At the DFT-PBEsol level, CsCl-type RuSi (Pm-3m) (remark: without LO-TO splitting) shows a maximum zone-center phonon frequency (no LO-TO splitting) of 242 1/cm.
At the DFT-PBEsol level, ordered Sn$_{0.125}$Si$_{0.875}$ (#115) (remark: without LO-TO splitting) shows a maximum zone-center phonon frequency (no LO-TO splitting) of 485 1/cm.
According to DFT-r2SCAN, Pb$_2$AlTaO$_6$ (#225) (remark: without LO-TO splitting) has a maximum zone-center phonon frequency (no LO-TO splitting) of 832 1/cm.
At the GFN1-xTB (tight binding) level, boron nitride (#216) (biaxially strained by -4.5% in the (001) plane, cell otherwise fixed) (remark: without LO-TO splitting) shows a maximum zone-center phonon frequency (no LO-TO splitting) of 1125 1/cm. Experimentally, unstrained BN (zinc blende (cubic), F-43m) has a highest zone-centre phonon of 1056 cm⁻¹ (Raman scattering).
According to DFT-HSE06, CsSb(OH)$_4$ (#5) (remark: without LO-TO splitting) has a maximum zone-center phonon frequency (no LO-TO splitting) of 3723 1/cm.
According to PET-OMAD-S (machine-learned potential), MgAgAs-type YAuPb (remark: without LO-TO splitting) has a maximum zone-center phonon frequency (no LO-TO splitting) of 149 1/cm.
According to DFT-r2SCAN, Ra$_2$BaI$_3$F$_3$ (#59) (remark: without LO-TO splitting) has a maximum zone-center phonon frequency (no LO-TO splitting) of 240 1/cm.
At the r2SCAN+rVV10 level, TiMoN$_2$ (#44) (remark: without LO-TO splitting) shows a maximum zone-center phonon frequency (no LO-TO splitting) of 634 1/cm.
According to DFT-PBE, rock-salt LiBr (Fm-3m) (remark: without LO-TO splitting) has a maximum zone-center phonon frequency (no LO-TO splitting) of 142 1/cm. As measured, LiBr (Fm-3m) has a highest zone-centre phonon of 170 cm⁻¹ (film, far-infrared transmission).
According to MEAM (force field), hcp yttrium (remark: without LO-TO splitting) has a maximum zone-center phonon frequency (no LO-TO splitting) of 139 1/cm.
According to DFT-r2SCAN, ordered Hf$_{0.5}$Ti$_{0.5}$N (#187) (remark: without LO-TO splitting) has a maximum zone-center phonon frequency (no LO-TO splitting) of 674 1/cm.
According to DFT (LDA), 1T-stannic sulfide ((0001)-plane biaxial strain: -1%) (remark: without LO-TO splitting) has a maximum zone-center phonon frequency (no LO-TO splitting) of 345 1/cm. Measurements on unstrained SnS2 (P-3m1) find a highest zone-centre phonon of 339 cm⁻¹ (single crystal, room-temperature far-infrared reflectivity).
At the DFT-r2SCAN level, La3AgSiS7 (P63) (remark: without LO-TO splitting) shows a maximum zone-center phonon frequency (no LO-TO splitting) of 546 1/cm.
At the DFT-PBEsol level, Ge$_2$C (#141) (remark: without LO-TO splitting) shows a maximum zone-center phonon frequency (no LO-TO splitting) of 593 1/cm.
At the DFT-r2SCAN level, RbAc$_2$CuTeSe$_3$ (#63) (remark: without LO-TO splitting) shows a maximum zone-center phonon frequency (no LO-TO splitting) of 203 1/cm.
According to DFT-PBEsol, Mo$_3$Ag (#65) (remark: without LO-TO splitting) has a maximum zone-center phonon frequency (no LO-TO splitting) of 254 1/cm.
According to DFT-PBEsol, BaAl$_2$O(BO$_3$)$_2$ (#155) (remark: without LO-TO splitting) has a maximum zone-center phonon frequency (no LO-TO splitting) of 1275 1/cm.
At the DFT-r2SCAN level, TaZr2NbN4 (P-6m2) (remark: without LO-TO splitting) shows a maximum zone-center phonon frequency (no LO-TO splitting) of 654 1/cm.
According to DFT-PBEsol, SrAl2Si2 (P-3m1) (remark: without LO-TO splitting) has a maximum zone-center phonon frequency (no LO-TO splitting) of 370 1/cm.
At the EAM (force field) level, FeCoNi (I4mm) (remark: without LO-TO splitting) shows a maximum zone-center phonon frequency (no LO-TO splitting) of 263 1/cm.
According to DFT-PBEsol, AuCu3-type YIn3 (Pm-3m) (remark: without LO-TO splitting) has a maximum zone-center phonon frequency (no LO-TO splitting) of 166 1/cm.
At the MACE-MPA-0 (machine-learned potential) level, CsCl-type YAu (remark: without LO-TO splitting) shows a maximum zone-center phonon frequency (no LO-TO splitting) of 88 1/cm.
According to DFT-r2SCAN, Ir$_3$Cu (#187) (remark: without LO-TO splitting) has a maximum zone-center phonon frequency (no LO-TO splitting) of 240 1/cm.
At the DFT-PBEsol level, InAl$_2$P$_2$As (#119) ((001)-plane biaxial strain: -3%) (remark: without LO-TO splitting) shows a maximum zone-center phonon frequency (no LO-TO splitting) of 442 1/cm.